Simulation summary

HSE06 + SOC predicts that the GaN/Al<sub>0.875</sub>In<sub>0.125</sub>N heterojunction grown on ZnO(10−10) has a conduction band discontinuity ΔE<sub>c</sub> (positive if higher in Al0.875In0.125N) of 0.533 eV, a calculated band gap of GaN of 3.05 eV and a calculated band gap of Al0.875In0.125N of 3.97 eV. r²SCAN+rVV10 gives Mn<sub>6</sub>SiPo<sub>4</sub> (I4/mmm) an average volume per atom of 26.3 Å3/atom. r2SCAN meta-GGA gives Ga<sub>2</sub>PdCaSi (Cmcm) a CIE 1976 lightness of 77, a colour parameter a* of 1, a yellowness (b*) of 0.00 and a metric chroma C*<sub>ab</sub> of 1. N12 predicts that ordered BeHg$_{0.5}$Zn$_{0.5}$Te$_{2}$ (Pmm2) has a lowest Γ-point phonon frequency excluding acoustic modes (imaginary reported as negative) of 35.40 cm⁻¹. r2SCAN meta-GGA predicts that ordered Ba$_{0.5}$Sr$_{0.5}$CuP (P$\bar{3}$m1) has an electric field gradient V<sub>zz</sub> at P of -2.28 ×10²¹ V/m² and an electric field gradient asymmetry η at the phosphorus nucleus of 0.00. r2SCAN meta-GGA predicts that In<sub>2</sub>ZnGeN<sub>4</sub> (I-42m) has an incompressibility of 158 GPa. DD-RSH-CAM predicts that O vacancy in SrZrO3 (Pnma) (site 4c at 0.48 0.25 0.57) (remark: further charges may be stable) has a ZPL for capture of a valence-band hole (initial charge state +1) of 4.37 eV, a Franck-Condon shift d<sub>FC</sub> for capture of a hole by a center of charge +1 of 1.08 eV, an average phonon energy ⟨ħω⟩ for hole trapping at a defect of charge +1 of 57 meV, a lower limit on the Huang–Rhys factor for hole capture by a center of charge +1 of 18.8, a classical hole capture barrier (q = +1) of 2.52 eV and an emission peak energy for radiative hole capture in charge state +1 of 3.30 eV. r2SCAN meta-GGA gives SnPd<sub>4</sub>BaAs<sub>2</sub> (P4/mmm) a reflectance at a wavelength of 450 nm of 41 %, a reflectance at a wavelength of 550 nm of 46 %, a reflectance at a wavelength of 633 nm of 59 % and a reflectance at a wavelength of 650 nm of 61 %. r2SCAN meta-GGA predicts that magnesium arsenide (P4<sub>2</sub>/nmc) has an average volume per atom of 23.7 Å3/atom. When Mg3As2 (Pn-3m) is measured, the volume is 22.70 Å³/atom (diffraction). r2SCAN meta-GGA gives Co<sub>3</sub>Mo<sub>4</sub> (P6/mmm) an electric field gradient V<sub>zz</sub> at Co of -4.15 ×10²¹ V/m², an electric field gradient asymmetry η at the cobalt nucleus of 0.78, an abs(C<sub>Q</sub>) for Co of 42.2 MHz and a highest zero-field quadrupole resonance frequency of the Co nuclei of 8.45 MHz. r2SCAN meta-GGA predicts that Ru<sub>2</sub>Mn (C2/m) (remark: metallic, and in good metals electrons carry most of the heat) has a ratio of bulk to shear moduli (K/G) of 1.66, a longitudinal sound velocity v<sub>L</sub> of 5.97 km s⁻¹, a speed of sound (transverse waves) of 3.45 km s⁻¹, an average speed of sound of 3.83 km s⁻¹, a Debye temp. of 479 K and a minimum phonon thermal conductivity of 1.3 W/(m·K). vdW-DF3-opt1 predicts that the (110) PdRb<sub>2</sub>F<sub>3</sub>Cl surface (Amm2) (film thickness 3.5 Å) has a surface EA of 3.06 eV. r²SCAN and r²SCAN+rVV10 predicts that rock salt rubidium iodide (Fm-3m) has a maximum polar-mode LO frequency ω<sub>LO</sub> of 107 cm⁻¹. Measurements on it find a zone-centre LO phonon of 3.1513 THz. r2SCAN meta-GGA gives Zn<sub>2</sub>Au<sub>3</sub>Li<sub>3</sub> (Immm) a CIE 1976 lightness of 89, a colour parameter a* of -1, a yellowness (b*) of 5 and a metric chroma C*<sub>ab</sub> of 5. r2SCAN meta-GGA predicts that Hf4Rh5In (P4/mmm) has a maximum ρλ over the transport axes of 53.7 ×10⁻¹⁶ Ω m². r2SCAN meta-GGA gives AlPtFeTi (F-43m) a Fermi-level DOS projected onto Ti 3d orbitals (per eV per Ti atom) of 0.35, a Fermi-level DOS projected onto Fe 3d orbitals (per eV per Fe atom) of 0.45, a Fermi-level DOS projected onto Pt 5d orbitals (per eV per Pt atom) of 0.15 and a Fermi-level DOS projected onto Al 3p orbitals (per eV per Al atom) of 0.15. vdW-DF2 predicts that SnNb2O6 (C2/c) has a heat of formation of -2.73 eV atom⁻¹. PET-OMAD-S (machine-learned potential) predicts that Sn6Cd2TeSe7 (I4/mmm) (remark: without LO-TO splitting) has a highest optical phonon frequency at Γ of 140 cm⁻¹. r²SCAN with HSE06 band edges gives interstitial Ga in BaGa4O7 (Pmn21) (remark: further charges may be stable) a zero-phonon transition energy for electron capture by the q = +3 defect of 2.30 eV, a reorganisation energy λ for electron capture by a centre of charge +3 of 1.58 eV, an average vibrational quantum for electron capture by a centre of charge +3 of 30 meV, a S (Huang–Rhys, lower bound) for e⁻ capture at q = +3 of 52.2, a classical activation energy for non-radiative electron capture by a centre of charge +3 of 0.08 eV and a PL band maximum ħω_max for radiative capture of a CBM electron in charge state +3 of 0.72 eV. DFT (PBEsol) predicts that stannite copper zinc germanium sulfide (ε<sub>biax</sub> = -0.5% in the (001) plane) has a lowest Γ-point phonon frequency excluding acoustic modes (imaginary reported as negative) of 80.26 cm⁻¹. r2SCAN meta-GGA predicts that GaTaSc (P4/nmm) has a Drude plasma energy ħΩ_p of 3.69 eV, an rms electron group velocity at E<sub>F</sub> of 5.60 ×10⁵ m/s, a λ × ρ<sub>0</sub> of 21.6 ×10⁻¹⁶ Ω m², a lowest plasma frequency ω<sub>p</sub> of 0.98 eV, a maximum plasma energy ħω_p of 4.47 eV and a resistivity–mean free path product along the best axis of 15.0 ×10⁻¹⁶ Ω m². r²SCAN+rVV10 predicts that Ni<sub>2</sub>Sb<sub>2</sub>Se<sub>5</sub> (C2/m) has an average volume per atom of 21.6 Å3/atom. r2SCAN meta-GGA predicts that RuPtSr<sub>2</sub>O<sub>6</sub> (C2/m) (at 600 kelvin) has a phonon frequency below which 50% of the heat is carried for a grain size of 100 nm of 63 cm⁻¹ and a phonon frequency below which 90% of the heat is carried for a grain size of 100 nm of 197 cm⁻¹. r²SCAN+rVV10 gives LaPdSb (F-43m) a La 5d PDOS per atom integrated over occupied states of 2.2, an occupied La 5d band centre relative to the VBM of -2.43 eV, a La 4f PDOS per atom integrated over occupied states of 0.2, an occupied La 4f band centre relative to the VBM of -2.37 eV, a Pd 4d PDOS per atom integrated over occupied states of 9.2 and an occupied Pd 4d band centre relative to the VBM of -3.22 eV. r²SCAN+rVV10 gives amorphous Sn<sub>0.8</sub>Ge<sub>0.2</sub>O<sub>2</sub> (remark: a learned potential made the glass) a Cahill-Pohl minimum thermal conductivity at room temperature of 0.95 W/(m·K), a high-T Cahill-Watson-Pohl minimum thermal conductivity of 1.1 W/(m·K), a longitudinal sound velocity v<sub>l</sub> of 5.12 km s⁻¹ and a transverse sound velocity of 2.63 km s⁻¹. DFT (PBEsol) gives Ga<sub>2</sub>Fe<sub>4</sub>Mn<sub>2</sub>C (P4/mmm) a density of electronic states g(E) within roughly 0.4 eV on either side of the Fermi level of 0.740 states/eV per atom, a near-E<sub>F</sub> spin polarization of -32.23 %, a Voigt–Reuss–Hill shear modulus of 87.66 GPa, an isotropic Young's modulus in the Voigt–Reuss–Hill (VRH) scheme of 228.3 GPa, a C<sub>11</sub> of 356.4 GPa and a C<sub>12</sub> of 90.23 GPa. HSEsol predicts that Pd<sub>4</sub>RbCs<sub>7</sub>I<sub>24</sub> (Fmm2) has an average volume per atom of 40.0 Å3/atom. HSE06 hybrid DFT gives LiCs<sub>2</sub>AsO<sub>3</sub> (P2<sub>1</sub>/m) a calculated smallest valence-to-conduction band separation at the same k-point of 4.08 eV, a calculated fundamental gap including spin–orbit effects of 3.96 eV, a mass per unit volume of 4.15 g/cm³ and an energy relative to the most stable decomposition products of 19 meV atom⁻¹. r2SCAN meta-GGA predicts that Pd<sub>12</sub>VTi<sub>3</sub> (P4/mmm) has an electric field gradient V<sub>zz</sub> at V of 1.13 ×10²¹ V/m², an electric field gradient asymmetry η at the vanadium nucleus of 0.00, an abs(C<sub>Q</sub>) for V of 1.42 MHz and a highest zero-field quadrupole resonance frequency of the V nuclei of 0.303 MHz. HSE06 hybrid DFT predicts that the (100) surface of Sb2AsS2 (C2/m) (ending in Sb over S and AsS, from the bulk band edges) has a surface EA of 3.54 eV. r2SCAN meta-GGA predicts that Ba5Pt2Ge (I4/mcm) has an elastic stiffness constant C<sub>11</sub> of 47.5 GPa, an elastic stiffness constant C<sub>12</sub> of 25.9 GPa, an elastic stiffness constant C<sub>13</sub> of 21.3 GPa, an elastic stiffness constant C<sub>33</sub> of 39.7 GPa, an elastic stiffness constant C<sub>44</sub> of 13.9 GPa and an elastic stiffness constant C<sub>66</sub> of 9.4 GPa. DFT-LDA gives Si substituting for Co in C15 NbCo2 (Fd-3m) (1 in 16) a density of electronic states g(E) within roughly 0.4 eV on either side of the Fermi level of 1.452 states/eV per atom.